Calculated properties

formula; symmetry; case; measured; theory; remark; theoretical Eg^dir [eV]
TiSiC2; #160; -; -; r²SCAN0; -; 3.111
β-Mg3As2; #164; -; Mg3As2 (cubic, Ia-3): band gap = 2.6 eV; HSE06; -; 1.697
2H-AlN; -; ε_[11-20] = -0.75%, uniaxial; unstrained AlN (wurtzite, P63mc): band gap = 6.28 eV (300 K); HSE06; -; 5.596
Hf2N2S; #164; at 6 gigapascals; -; HSE06@PBE; -; 3.036
LuTaO4; #119; -; -; WC; -; 2.899
hexagonal Ge2Sb2Te5; #164; -; optical gap = 0.5 eV (hexagonal); vdW-DF-C09; doubtful: the k-points may have missed a band edge, or a crossing of bands; 0.239
chalcopyrite LiInTe2; -; -; band gap = 1.5 eV (tetragonal, direct); PBEsol; -; 1.311
ilmenite KSbO3; -; -; -; PBEsol; -; 3.144
cubic antiperovskite Ca3NBi; -; -; -; vdW-DF-cx; -; 0.363
Cs2AgBiCl6 double perovskite; -; -; -; PBE0@PBE; -; 4.597
zincblende CdSe; #216; -0.5% equibiaxial strain in (001); unstrained CdSe (zincblende, F-43m): band gap = 1.7 eV (300 K); HSEsol; -; 1.435
AlBNP; #156; -; -; GW (G₀W₀@PBE); -; 2.362
β-PbO; -; -; PbO (P4/nmm): smallest direct gap = 2.84 eV (300 K, optical absorption); PBE+D3(BJ); -; 2.203
layered LiCoO2; #166; at 15 gigapascals; -; r2SCAN; -; 2.011
hexagonal-diamond Ge; #194; -; -; HSE06; -; 0.304
cubic GaP; -; at 0.5 gigapascals; GaP (zincblende, F-43m) at ambient pressure: smallest direct gap = 2.78 eV (300 K); MS2; -; 2.312
SrMg2N2; #164; +0.8% equibiaxial strain in (0001); -; PBE; -; 1.409
rutile SnO2; P42/mnm; -1.5% biaxial strain in the (001) plane, other dimensions held; unstrained SnO2 (P42/mnm): band gap = 3.6 eV (0 K); HSE03; -; 2.819
ordered Hf0.25Zr0.75O2; #38; -; -; HSE06@PBE; -; 6.259
ordered GeS0.5Te0.5; #166; -; -; r2SCAN; -; 0.266
BaHF; #216; -; -; HSE06@PBE; -; 4.929
In8Se5S3; P3m1; +1.5% shear strain between [1-100] and [11-20]; -; PBE+D3(BJ); -; 0.453
BiSbSe3; -; sheet; -; HSE06; -; 1.492
MgCdZn2Te4; #8; -1.5% equibiaxial strain in (001); -; WC; -; 1.122